WB2 [R-3m] by DFT-r2SCAN -> computed band gap E_g 0.00 eV; vs lab value: WB2 (P63/mmc): band gap = 0 eV (metallic, no gap)
YCu4Zn2 [I4/mmm] by HISS -> density of states N(E) averaged over approximately E_F ± 0.2 eV 0.383 states/eV per atom
cubic cobalt aluminide (110) covered by orthorhombic SrNbO3(100) by r2SCAN+rVV10 -> work of separation W_sep 2.74 J m⁻², shortest interatomic distance across the interface 2.14 Å, contact potential difference V_CPD -2.73 eV
Ba2LaNbO6 [C2/m], +2% uniaxial strain along [100] by AM05 (remark: without LO-TO splitting) -> highest-frequency Γ mode without LO–TO splitting 752 cm⁻¹
Hg2Zn3SSe4 [R3m] by HISS -> computed band gap E_g 1.28 eV
ZrTaCo2 [Pmmn] by DFT-PBEsol -> crystal density 10.99 g cm⁻³, ΔE vs. competing phases 28 meV per atom, DOS(E_F) 0.88 per eV per atom
4H-SiC [P63mc], C on Si's site next to P on Si's site by DFT-r2SCAN -> charge-state transition level (1-/1+) referenced to the VBM 2.51 eV
YPSe3S [P-1] by r2SCAN+rVV10 -> one-dimensional r.m.s. amplitude of vibration of yttrium atoms at 298 K 0.135 Å, one-dimensional r.m.s. amplitude of vibration of phosphorus atoms at 298 K 0.123 Å, one-dimensional r.m.s. amplitude of vibration of selenium atoms at 298 K 0.139 Å, one-dimensional r.m.s. amplitude of vibration of sulfur atoms at 298 K 0.140 Å
Rb2PtS2 [Cmc21] by r2SCAN+rVV10 -> CBM effective mass 0.82 m_e
Na2V3Br8 [R-3m] by DFT-HSE06 -> computed minimum direct band gap 4.01 eV
full-Heusler Co2FeAl, neutral iron vacancy, Fe-rich by DFT-r2SCAN (remark: ends as Co on Fe's site beside a vacancy of Co) -> ΔE_f 2.31 eV
CaAl3AmO7 [P21] by DFT-r2SCAN -> m*_h,b 22 m_e, m_h* (∥ a) 48 m_e